Calculated properties

## Ti5ZnAl4 in P4/mmm
r2SCAN meta-GGA results
log-log slope of magnetic moment versus volume: 1.16
K: 119 GPa

## bismuth indium telluride (BiInTe$_{2}$) in R3m, No. 160, Pm on the Bi site, growth conditions giving the lowest defect formation energy
r2SCAN+rVV10 with HSE06 band edges results
remark: The perfect crystal gains by a distortion that a defect or a carrier set off in another calculation, so it is probably unstable at 0 K, and these numbers are for the undistorted form
formation energy (charge 0, Fermi level at VBM): 0.05 eV

## Hg$_{2}$Se$_{3}$TeZn$_{2}$ in Cm, No. 8
M06-SX results
theoretical minimum direct energy gap: 0.881 eV

## ZrNb2Al5 in I4/mmm
r2SCAN meta-GGA results
incompressibility: 129 GPa

## scandium nitride (Sc$_{3}$N$_{2}$) in R$\bar{3}$m, No. 166
r2SCAN meta-GGA results
magnetization M: 0.00 μB/atom

## C$_{6}$H$_{18}$Si$_{2}$Po in C2/c, No. 15
PET-MAD-S 1.6+D3(BJ) (machine-learned potential) results
lowest optical phonon frequency at Γ (imaginary shown as negative): 28.12 cm⁻¹

## Ni2(SeO3)(SeO4) in Cm
r2SCAN+U+rVV10 shifted to the HSE06 gap results
refractive index at 589 nm for light polarized at 37° to a: 1.73
n at 589 nm along the indicatrix axis 41° from the crystallographic c axis: 1.80
index of refraction along b at a wavelength of 589 nm: 1.83

## Pt(001) on PbWO4(001) (scheelite structure)
r2SCAN+rVV10 with HSE06 band edges results
barrier height Φ$_{Bn}$: 2.32 eV

## O$_{6}$SeSrV in P$\bar{3}$1c, No. 163
r2SCAN meta-GGA results
O NQCC (absolute value): 7.64 MHz
O NQR frequency ν$_{NQR}$ (highest line): 2.26 MHz

## intermetallic ZrTiCr$_{4}$ in P$\bar{3}$m1, No. 164
the RPA on formation and cohesion (on r2SCAN's orbitals) results
atomisation energy per atom within the random phase approximation (RPA): 4.23 eV per atom

## Sr3Al in P4/mmm
PET-OMAD-S (machine-learned potential) results
formation energy: -0.05 eV per atom

## CaPd2Ge2 in I4/mmm, neutral Pd vacancy, Pd-rich
r2SCAN meta-GGA results
defect formation enthalpy ΔH$_{f}$: 1.49 eV

## ClCrO in Pmmn, No. 59, two-dimensional crystal, 2L
HSE06 hybrid DFT results
valence band maximum below the vacuum level: 7.64 eV

## SrSn3Se4 in Pm-3m
r2SCAN+rVV10 results
calculated density: 5.68 g/cm³
decomposition energy (negative if stable): 38 meV per atom
cohesive energy E$_{c}$: 3.81 eV per atom
total density of states (TDOS) at E$_{F}$: 0.01 per eV per atom

## Ca2Au2Al6Si3 in I4mm
r2SCAN meta-GGA results
avg. Bader vol. (Ca): 14.1 Å3
avg. Bader vol. (Au): 36.7 Å3
avg. Bader vol. (Al): 8.8 Å3
avg. Bader vol. (Si): 30.5 Å3

## intermetallic Zr$_{2}$MoPd in P4/mmm, No. 123, at the lattice parameters of Ta$_{2}$MoPd
r2SCAN meta-GGA results
lowest optical phonon frequency at Γ (imaginary shown as negative): 113.1 cm⁻¹
phonon resistivity ρ$_{ph}$ perpendicular to c at T = 300 K: 20.92 micro-ohm cm
phonon-limited resistivity along the c axis at 300 K: 19.44 micro-ohm cm
λ$_{ep}$: 0.486
300 K electron mean free path: 7.915 nm

## hafnium zirconium cobalt silicide (HfZrCoSi$_{2}$) in C2/m, No. 12
r2SCAN meta-GGA results
DOS at the Fermi level (SOC included): 0.36 per eV per atom
cohesive energy including spin-orbit coupling: 5.98 eV per atom

## samarium nickel gallium sulfide (Sm$_{3}$NiGaS$_{7}$) in P6$_{3}$, No. 173, T = 600 K
r2SCAN meta-GGA results
lattice heat conductivity: 0.94 W m⁻¹ K⁻¹
isotopically pure κ$_{ph}$: 0.96 W m⁻¹ K⁻¹
phonon thermal conductivity κ$_{ph}$ in grains of size 100 nm: 0.80 W m⁻¹ K⁻¹
thermal diffusivity of the lattice: 0.49 mm²/s
C$_{V}$ per unit volume: 1.91 MJ/(m³ K)
anharmonic phonon linewidth as a percentage of phonon frequency (weighted by heat capacity): 4.6

## TiNb2 in Cmcm
DFT (PBEsol) results
DOS near E$_{F}$ (about ±0.2 eV): 1.532 states/eV per atom

## KB5O7(OH)2·H2O in P21/c
r2SCAN+rVV10 results
cell volume per atom: 9.7 Å3/atom
experiment: volume 10.09 Å³/atom (293 K, diffraction)

## AgGaSiS4 in I-4
r2SCAN meta-GGA results
remark: signs depend on the cell's orientation
lattice-mediated part of the Pockels coefficient r$_{41}$: 1.68 pm/V
lattice-mediated part of the Pockels coefficient r$_{63}$: 1.00 pm/V
lattice-mediated part of the Pockels coefficient r$_{13}$: 0.35 pm/V
lattice-mediated part of the Pockels coefficient r$_{51}$: 0.54 pm/V

## intermetallic TaPd$_{12}$Sn$_{3}$ in P4/mmm, No. 123
r2SCAN meta-GGA results
ε$_{1}$ at 633 nm: -4.7
imaginary part of the relative permittivity at 633 nm: 37

## Ce9Ni26P12 in P-6m2
r2SCAN meta-GGA results
per-atom electron population of the occupied P(3p) states: 3.7
mean energy of the filled phosphorus 3p states measured from the Fermi level: -4.65 eV

## rubidium oxide (Rb$_{2}$O$_{2}$) in Immm, No. 71
r2SCAN meta-GGA results
incompressibility: 30 GPa